Calculated properties

cesium bismuth fluoride (CsBi₂F₇) (Cmmm) was studied in HSE06+BSE, where its binding energy of the lowest Q = 0 exciton equals 1.002 eV, its energy of the first bright exciton equals 3.899 eV and its n(589 nm) with excitonic effects equals 1.897.

sodium cobalt fluoride (NaCoF₆) (R3̄m) was studied in r2SCAN+U shifted to the HSE06 gap, where its direct-transition absorption onset at α = 1 × 10⁴ cm⁻¹ equals 2.89 eV, its calculated offset of the absorption onset above the band gap equals 0.16 eV, its direct-transition absorption onset at α = 10 × 10⁴ cm⁻¹ equals 3.19 eV, its direct contribution to the absorption coefficient at 589 nm equals 0.00 per μm and its ideal solar cell efficiency η (thickness L = 0.5 μm, direct absorption) equals 5.6 %.

RnF4 (P21/c) was studied in r2SCAN+rVV10 shifted to the HSE06 gap, where its long-wavelength limit of the optical refractive index n∞ equals 1.78, its ε∞ equals 3.16, its n(589 nm) equals 1.81, its optical birefringence (λ → ∞) equals 0.313, its birefringence at 589 nm equals 0.337 and its V-number equals 30.

Within r2SCAN+rVV10, sodium thallium niobium bromide (Na₂TlNbBr₈) (P1̄) is found to have a Nb–Br nearest-neighbor distance of 2.51 Å, a Na–Br nearest-neighbor distance of 2.81 Å and a Tl–Br nearest-neighbor distance of 3.15 Å.

lutetium uranium oxide (Lu₂UO₆) (Immm) was studied in r2SCAN, where its magnetic moment per atom equals 0.00 μ_B/atom.

Within HSE06, a Cr dopant on a Zn site (CrZn) in strontium zinc phosphide (Sr₂ZnP₂) (Ibam) is found to have a (2+/+) CTL above the VBM of 0.11 eV, a (2+/+) CTL below the CBM of 1.29 eV, a (+/0) CTL above the VBM of 0.42 eV, a (+/0) CTL below the CBM of 0.98 eV, a (0/-) CTL above the VBM of 0.97 eV and a (0/-) CTL below the CBM of 0.42 eV.

P-type carriers in CdAg₂SiS₄ (I4̄2m) was studied in HSE06+SOC, where its Seebeck coefficient S at room temperature and doping concentration 1e+18 cm⁻³ equals 591 μV K⁻¹, its Seebeck coefficient S at room temperature and doping concentration 1e+19 cm⁻³ equals 393 μV K⁻¹, its Seebeck coefficient S at room temperature and doping concentration 1e+20 cm⁻³ equals 196 μV K⁻¹ and its Seebeck coefficient S at room temperature and doping concentration 1e+21 cm⁻³ equals 57 μV K⁻¹.

lanthanum titanium tantalum germanide (LaTiTaGe₂) (I4̄m2) was studied in r2SCAN, where its small-sphere absorption in water over the 400–700 nm range equals 14 μm²/μm³ and its small-sphere absorption in water over the 700–1350 nm range equals 5.2 μm²/μm³.

Within r2SCAN+rVV10, AgCu(NH₃)₄(SCN)₃ (C2/m) is found to have a principal EFG component Vzz at the Ag site of 2.64 ×10²¹ V/m², an asymmetry parameter η of the Ag EFG tensor of 0.84, a principal EFG component Vzz at the Cu site of -6.72 ×10²¹ V/m², an asymmetry parameter η of the Cu EFG tensor of 0.09, an absolute value of eQV_zz/h at the copper nucleus of 35.7 MHz and a highest nuclear quadrupole resonance frequency of copper of 17.9 MHz.

Within r2SCAN+U, strontium magnesium manganese oxide (Sr₃MgMn₂O₇) (Pmm2) (remark: metallic, and in good metals electrons carry most of the heat) is found to have a bulk/shear modulus ratio of 1.98, a vl of 6.40 km s⁻¹, a transverse sound velocity of 3.52 km s⁻¹, a mean sound velocity vm of 3.92 km s⁻¹, a θD of 495 K and a minimum phonon thermal conductivity of 1.3 W/(m K).

Y2FeB6 (Pbam) was studied in r2SCAN, where its reflectivity (450 nm) equals 45 %, its reflectivity (550 nm) equals 46 %, its reflectivity (633 nm) equals 48 % and its reflectivity (650 nm) equals 48 %.

the Sr-Ag-Sn compound SrAg₆Sn₂ (P4/mmm) was studied in SevenNet-l3i5 (machine-learned potential) (remark: doubtful: it relaxed to a cell whose proportions differ from the given one's by over 8%), where its stiffness matrix element C44 equals 20.90 GPa, its Poisson's ratio (Voigt–Reuss–Hill average) equals 0.381, its isotropic aggregate VP equals 3.042 km s⁻¹, its polycrystalline shear wave velocity equals 1.336 km s⁻¹ and its ΘD (elastic) equals 158.4 K.

Within r2SCAN, the Y-Mg-Zn compound YMg₂Zn (Cmcm) is found to have an incompressibility of 53 GPa.

Mg2SiO4 (Fd-3m) was studied in r2SCAN, where its average volume per atom equals 9.4 A^3/atom. When it is measured, the volume is 9.36 Å³/atom (diffraction).

A (001) slab of Sr-Au-Sn compound SrAuSn₂ (Cmcm) (d_slab = 9.3 Å) was studied in PBEsol, where its surface energy σ equals 0.63 J/m2.

Conduction-band electrons in lanthanum silver selenide (La₅AgSe₈) (I4̄) was studied in HSE06+SOC, where its maximum S²σ/τ at room temperature for abs(S) ≥ 100 μV/K equals 3.1 ×10¹⁰ W/(m K² s) and its maximum S²σ/τ at 600 K for abs(S) ≥ 100 μV/K equals 9.6 ×10¹⁰ W/(m K² s).